formula; symmetry; functional; volume [Å³/atom]; lab value
Y-Cu compound YCu₂; Imma, No. 74; r²SCAN; 17.6; volume = 18.07 Å³/atom (diffraction)